Simulation summary

DFT-PBEsol gives GaBAs₂ (R3̄m, no. 166) a volume per atom of 15.5 Å³ per atom.
DFT-PBEsol gives Cu (+0.75% biaxial strain in the (001) plane) a volume per atom of 11.3 Å³ per atom. In the lab, unstrained Cu (Fm-3m) shows a volume of 11.58 Å³/atom (diffraction).
r2SCAN+rVV10 predicts that NaAlSe₂ (sodium aluminum selenide) (I4/mcm, no. 140) has a volume per atom of 22.6 Å³ per atom. In experiments on NaAlSe2 (C2/c), the volume is 24.88 Å³/atom (diffraction).
DFT-r2SCAN predicts that NaBa₂Ta₃O₁₀ (sodium barium tantalum oxide) (I4̄m2, no. 119) has a calculated density of 6.98 g/cm^3, an energy relative to the most stable decomposition products of 36 meV atom⁻¹ and a cohesion energy of 6.73 eV/atom.
DFT-r2SCAN predicts that KCuMn₃Se₄ (potassium copper manganese selenide) (Cmme, no. 67) has a calculated density of 4.08 g/cm^3 and a cohesion energy of 3.65 eV/atom.
DFT-r2SCAN gives La₄O₅Se (P3̄m1, no. 164) a calculated density of 6.41 g/cm^3, an energy relative to the most stable decomposition products of 9 meV atom⁻¹ and a cohesion energy of 6.78 eV/atom.
PET-OMAD-S (machine-learned potential) predicts that Ag(1 1 1) surface (4.8 Å film) has a surface energy per unit area of 0.98 J m-2. In experiments on Ag (Fm-3m), the mean surface energy is 1.14 J/m² (crystal-vapour).
a learned potential, quasi-harmonic to first order, on a structure that the potential relaxed and DFT didn't predicts that TbRh2P2 (P4/nmm) has a direction-averaged linear CTE at room temperature (MLIP) of 8.9 ×10⁻⁶ K⁻¹, a MLIP-predicted mean CLTE, 300 K to 1000 K of 9.5 ×10⁻⁶ K⁻¹, a MLIP-predicted mode-averaged Gruneisen parameter at room temperature of 1.97, a constant-volume temperature derivative of pressure at room temperature from a machine-learned force field of 4.69 MPa/K, a lattice thermal expansion coefficient (1/a)(da/dT) at room temperature with an ML potential of 11.1 ×10⁻⁶ K⁻¹ and a linear thermal expansion coefficient along the b axis at room temperature from a machine-learned potential of 11.1 ×10⁻⁶ K⁻¹.
PBE0 gives Cs₂MgCdH₆ (cesium magnesium cadmium hydride) (P3̄m1, no. 164) a magnetic moment per atom of 0.00 μB per atom.
DFT-r2SCAN predicts that CsNaRhH₅ (cesium sodium rhodium hydride) (Pma2, no. 28) has a formation energy from the elements of -0.31 eV/atom.
r2SCAN+rVV10 gives BiRhTe (Pc) a magnetic moment per atom of 0.00 μB per atom.
PBE+D3(BJ) gives a two-dimensional (2D) nanosheet of CdCl₂ (cadmium chloride) (R3̄m, no. 166) (4 layers) a cleaving energy of 0.20 J m-2.
G0W0 with spin-orbit coupling predicts that CsOH (Cmc2₁, no. 36) has a theoretical energy band gap of 6.73 eV.
DFT (LDA) gives SbAuPdSn (P3m1, no. 156) a mean density of states in a window of roughly ±0.2 eV centred on EF of 0.389 states/eV per atom and a mean Fermi speed of 8.737 10⁵ m/s.
DFT-HSE06 predicts that Tl2CdSnTe4 (I-42m) has a theoretical minimum direct band gap of 0.91 eV.
PBE0 predicts that K2ThF6 (P-62m) has a volume per atom of 16.2 Å³ per atom.